Formula & Space group & lab value & Method & Result \\
\hline
BrClMg & P3m1 & - & r2SCAN+rVV10 & highest vibration at Γ, without the longitudinal shift 325 cm⁻¹; strongest Raman line between 120 and 400 cm⁻¹ 198 cm⁻¹; scattering efficiency of the strongest Raman line between 120 and 400 cm⁻¹ 142.7 10⁻⁹ per cm and steradian; scattering efficiency of all the Raman lines between 120 and 400 cm⁻¹, longitudinal ones aside 152.6 10⁻⁹ per cm and steradian; share of the strongest Raman line between 120 and 400 cm⁻¹ in the spectrum's area 94 % \\
CoO2H & R-3m & - & r2SCAN+U & highest vibration at Γ, without the longitudinal shift 1354 cm⁻¹ \\
C2PdRb2 & P-3m1 & highest zone-centre phonon 1842 cm⁻¹ (powder, Raman) & DFT-r2SCAN & highest vibration at Γ, without the longitudinal shift 1862 cm⁻¹; share of the strongest infrared line in the strength of all 39 %; strength of the strongest infrared line 137 km/mol per formula unit; strength per volume of all the infrared lines 2.63 km/mol per Å³ \\
CdI2-type MgI2 & P-3m1 & - & r2SCAN+rVV10 & highest vibration at Γ, without the longitudinal shift 264 cm⁻¹; scattering efficiency of the strongest Raman line between 120 and 400 cm⁻¹ 0.0 10⁻⁹ per cm and steradian; scattering efficiency of all the Raman lines between 120 and 400 cm⁻¹, longitudinal ones aside 0.0 10⁻⁹ per cm and steradian \\
LiIr2Ge & Fm-3m & - & DFT-r2SCAN & highest vibration at Γ, without the longitudinal shift 487 cm⁻¹; lowest optical vibration 157 cm⁻¹; root-mean-square frequency of the vibrations 278 cm⁻¹ \\
B4CTi3 & R-3m & - & DFT-r2SCAN & highest vibration at Γ, without the longitudinal shift 898 cm⁻¹; lowest optical vibration 230 cm⁻¹; root-mean-square frequency of the vibrations 539 cm⁻¹ \\
Cl4CsTl & I4_1/a & - & r2SCAN+rVV10 & highest vibration at Γ, without the longitudinal shift 287 cm⁻¹; strongest Raman line between 120 and 400 cm⁻¹ 284 cm⁻¹; scattering efficiency of the strongest Raman line between 120 and 400 cm⁻¹ 423.6 10⁻⁹ per cm and steradian; scattering efficiency of all the Raman lines between 120 and 400 cm⁻¹, longitudinal ones aside 509.6 10⁻⁹ per cm and steradian; share of the strongest Raman line between 120 and 400 cm⁻¹ in the spectrum's area 38 % \\
SrMg3Ge & I4mm & - & DFT-r2SCAN & highest vibration at Γ, without the longitudinal shift 286 cm⁻¹; lowest optical vibration 104 cm⁻¹; frequency of Sr in step with its own copies 94 cm⁻¹ \\